monoclinic V₃Se₂S₂ in C2/m, monoclinic
functional: DFT-r2SCAN
elastic constant (C11): 131 GPa
elastic constant (C12): 38.9 GPa
elastic constant (C13): 45.0 GPa
elastic constant (C22): 134 GPa
elastic constant (C23): 47.7 GPa
elastic constant (C33): 156 GPa

Y4Sb2Te in I-42d
functional: r2SCAN+rVV10
states at the Fermi level per eV per atom of its element (Y 4d): 1.05
states at the Fermi level per eV per atom of its element (Sb 5s): 0.006
states at the Fermi level per eV per atom of its element (Sb 5p): 0.11
states at the Fermi level per eV per atom of its element (Te 5s): 0.006
states at the Fermi level per eV per atom of its element (Te 5p): 0.076

8H-ZnS in P63mc
functional: DFT-r2SCAN
thermal pressure at 300 K (a): 1.6 MPa/K
thermal pressure at 300 K (b): 1.6 MPa/K
thermal pressure at 300 K (c): 1.6 MPa/K

rhombohedral Ni₁₂SrB₆ in R-3m, rhombohedral
functional: DFT-r2SCAN
volume: 10.1 Å³ per atom
expt.: volume = 10.42 Å³/atom (diffraction)

Zr4GaGeC2 in P-6m2, neutral C vacancy, 32-atom cell
functional: DFT-PBEsol
density of states within about 0.4 eV of the Fermi level: 0.427 states/eV per atom

Ni2InGeO6 in P1
functional: r2SCAN+U
mean Bader charge (Ni): 1.39 e
mean Bader charge (In): 1.99 e
mean Bader charge (Ge): 2.51 e
mean Bader charge (O): -1.21 e

cubic BiMg₃N in Pm-3m, cubic, carbon-on-bismuth substitution (C_Bi), in the growth environment that most promotes this defect
functional: r2SCAN with HSE06 band edges
formation energy with Fermi level in mid gap: 3.30 eV

monoclinic RhNi₂Ag₂O₆ in C2/m, monoclinic
functional: r2SCAN+U
bulk over shear modulus: 3.98
longitudinal sound speed: 4.76 km/s
transverse sound speed: 2.06 km/s
mean sound speed: 2.33 km/s
Debye temperature: 298 K
minimum lattice thermal conductivity: 0.91 W/(m K)

monoclinic In₂Ag₂Ba in C2/c, monoclinic
functional: DFT-r2SCAN
states at the Fermi level: 0.55 per eV per atom

cubic Al₂Ru₃La₅ in I2₁3, cubic
functional: DFT-r2SCAN
plasma frequency: 1.99 eV
rms Fermi velocity: 2.43 ×10⁵ m/s
resistivity times mean free path: 32.0 ×10⁻¹⁶ Ω m²

Ta3SiTe6 in Pnma
functional: r2SCAN+rVV10
mean Bader basin volume (Ta): 15.3 Å³
mean Bader basin volume (Si): 15.8 Å³
mean Bader basin volume (Te): 33.1 Å³

Pb4HgS2Se3 in R3m
functional: r2SCAN+rVV10
hole mass (harmonic mean over directions): 0.294 m_e

trigonal Au₇Cu₃Pd in P3m1, trigonal
functional: DFT-r2SCAN
absorption of a small sphere in water (400 to 700 nm): 24 μm²/μm³
absorption of a small sphere in water (700 to 1350 nm): 4.1 μm²/μm³

orthorhombic GaPt₆Ni₅ in Cmmm, orthorhombic
functional: DFT-r2SCAN
log moment slope with log volume: 0.76
hydrostatic bulk modulus: 228 GPa

monoclinic AuRbI₃ in C2/m, monoclinic
functional: r2SCAN+rVV10
calculated least direct gap: 0.65 eV
calculated band gap with spin-orbit coupling: 0.51 eV
expt.: band gap = 1.11 eV (distorted double perovskite, monoclinic, powder absorption spectroscopy)

monoclinic Nb₁₀NaO₁₈ in P2₁/c, monoclinic
functional: DFT-HSE06
calculated band gap: 0.91 eV

tetragonal Al₂CS in P-4m2, tetragonal, conduction-band electrons
functional: HSE06+SOC
highest power factor over relaxation time (300 K): 2.1 ×10¹⁰ W/(m K² s)
highest power factor over relaxation time (600 K): 5.9 ×10¹⁰ W/(m K² s)
highest power factor over relaxation time (900 K): 11 ×10¹⁰ W/(m K² s)

cubic CuZr₄Se₄S₄ (001) in F-43m, cubic, 10.4 Å thick film
functional: r2SCAN+SOC
remark: doubtful: it includes the strain energy of another functional's geometry
surface energy: 0.48 J/m²

TbAs (100) on top of InGaAs₂ (001) [zincblende (100)]
functional: r2SCAN+rVV10 with HSE06 band edges
remark: this method failed a lab check: a barrier's change between two metals on one substrate; 4f levels left out
electron barrier: 0.56 eV
hole barrier: 0.00 eV

orthorhombic CrInFBrCl in Pmm2, orthorhombic, (001)-layered antiferromagnetic order
functional: DFT-r2SCAN
magnetic moment: 0.00 μB per atom

orthorhombic MgCaBaTe₃ in Cmcm, orthorhombic
functional: HSE06+SOC
undoped Seebeck coefficient (900 K): -398 μV/K

orthorhombic ZnNi₂Fe in Pmmm, orthorhombic
functional: DFT-r2SCAN
formation energy: -0.14 eV per atom

CuAl3P2Se2 in P-4m2, Se 3d5/2 core level
functional: DFT-HSE06
binding energy from the valence band top: 53.31 eV

cubic Al₄ScY (110) in F-43m, cubic, outermost layer half a plane of Al, subsurface YScAl₂
functional: DFT-r2SCAN
tensile surface stress averaged over directions: 0.8 N/m

SrAg2Sn3 in P6/mmm
functional: HSEsol
lowest optical phonon at the zone centre (negative if imaginary): 27.39 cm⁻¹

BaAuZn2Sn in I4mm
functional: DFT-r2SCAN
plasma frequency: 4.87 eV
rms Fermi velocity: 7.71 ×10⁵ m/s
resistivity times mean free path: 16.7 ×10⁻¹⁶ Ω m²
lowest plasma frequency: 4.78 eV
highest plasma frequency: 5.04 eV
resistivity times mean free path along best axis: 15.8 ×10⁻¹⁶ Ω m²

tetragonal PtRh₂ScB in P4/mmm, tetragonal
functional: DFT-r2SCAN
plasma frequency: 1.17 eV
rms Fermi velocity: 4.30 ×10⁵ m/s
resistivity times mean free path: 164 ×10⁻¹⁶ Ω m²
lowest plasma frequency: 0.93 eV
highest plasma frequency: 1.28 eV
resistivity times mean free path along best axis: 133 ×10⁻¹⁶ Ω m²

pseudobrookite-type magnesium dititanate, oxygen interstitial (Oᵢ)
functional: r2SCAN with HSE06 band edges
remark: further charges may be stable
emission width at 300 K (electron capture at charge +1): 0.86 eV

LiTlGa2Cl8 in R-3
functional: r2SCAN+rVV10
field gradient Vzz (Ga): 0.067 ×10²¹ V/m²
field gradient's asymmetry (Ga): 0.00
quadrupole coupling size (Ga): 0.276 MHz
highest NQR line (Ga): 0.138 MHz

MgTe (10-10) with an In (101) overlayer
functional: r2SCAN+rVV10
shortest distance across: 3.00 Å
interface dipole: -0.722 eV

BaSrAuSb in F-43m
functional: r2SCAN+SOC
remark: The undoped crystal's own electrons and holes change the coefficient by 10 μV/K or more up to 10¹⁹ per cm³ at 900 K, and the second set's often at heavier doping and lower temperature too. Those values hang on the gap, and on giving electrons and holes the same relaxation time. r2SCAN usually makes a gap too narrow. HSE06 gives these bands a gap of 0.85 eV
undoped carriers of each sign (600 K): 4.8e+16 per cm³
undoped carriers of each sign (900 K): 1.4e+18 per cm³

Re (0001) contact to ML HfSe₂
functional: r2SCAN+rVV10
unrelaxed work of separation: 1.23 J/m²
spacing: 2.47 Å
work function of the contact: 5.04 eV